First-principles data

r2SCAN+rVV10 gives Nb(110) deposited on VSi-ended V3Si(001) a work of separation of 4.57 J/m², a work of adhesion (at most twice the metal's surface energy) of 4.57 J/m², a contact angle of 32 degrees and a spacing of 2.15 Å. evGW0@r2SCAN predicts that PbP2O6 in C2/m has a theoretical smallest direct gap of 6.909 eV. r2SCAN+rVV10 predicts that Au(111) deposited on LiTaO3(10−10) (remark: this method failed a lab check: a work of adhesion's change between two substrates) has a work of separation of 0.58 J/m², a work of adhesion (at most twice the metal's surface energy) of 0.58 J/m² and a contact angle of 122 degrees. LAK gives Cs4GaBr5 in I4 a theoretical band gap of 4.00 eV. r2SCAN gives ordered Sn0.5Ge0.25Si0.25 in Pmm2 a volume of 27.9 Å³ per atom. r2SCAN predicts that CaLa2Ni4Al2 in C2/m has a states at the Fermi level of 0.58 per eV per atom. HSE06 predicts that BiScCl6 in C2 has a theoretical layer band gap of 5.06 eV. r2SCAN+rVV10 gives Tl2ThSnTe4 in P2/m a volume of 35.7 Å³ per atom. r2SCAN+U gives Li2CeAmMo4O16 in P-4 a site moments (Ce) of 0.89 μB and a site moments (Am) of 5.52 μB. r2SCAN predicts that Mg6GaSn in Amm2 has a states at the Fermi level per eV per atom of its element (Ga 4s) of 0.096, a states at the Fermi level per eV per atom of its element (Ga 4p) of 0.42, a states at the Fermi level per eV per atom of its element (Sn 5s) of 0.049 and a states at the Fermi level per eV per atom of its element (Sn 5p) of 0.42. r2SCAN+rVV10 predicts that La6BiAs4 in Cmcm has an electrons per atom (filled shells, La 5d) of 2.0, an electrons per atom (filled shells, La 4f) of 0.1, a band centre from the Fermi level (filled shells, La 4f) of -2.05 eV, an electrons per atom (filled shells, Bi 6s) of 1.6, a band centre from the Fermi level (filled shells, Bi 6s) of -10.87 eV and an electrons per atom (filled shells, Bi 6p) of 3.8. a hybrid's calculation of manganese's light (HSE06 ΔSCF on r2SCAN+U's structure, scaled to measurement) predicts that Cs2MgCl4 in I4/mmm has an energy of Mn²⁺'s emission of 2.1 eV. r2SCAN+rVV10 with HSE06 band edges predicts that C vacancy in C12H6Li2O4 in P21/c (site 4e at 0.45 0.23 0.12, in equilibrium with the phases into which the crystal would decompose) has a formation energy with Fermi level in mid gap of 0.62 eV. PBEsol gives Mg3HgS4 in P-43m (-2.25% uniaxial strain along [001], other dimensions held) an energy relative to the unstrained cell of 2.628 meV/atom and a uniaxial stress, positive in tension of -1.615 GPa. r2SCAN predicts that Y4Al5Si2 in P2/m has a plasma frequency of 3.29 eV, a rms Fermi velocity of 4.44 ×10⁵ m/s, a resistivity times mean free path of 21.9 ×10⁻¹⁶ Ω m², a lowest plasma frequency of 2.77 eV, a highest plasma frequency of 3.63 eV and a resistivity times mean free path along best axis of 18.4 ×10⁻¹⁶ Ω m². r2SCAN gives olivine-type NaEuGeO4 a bulk modulus of 88 GPa.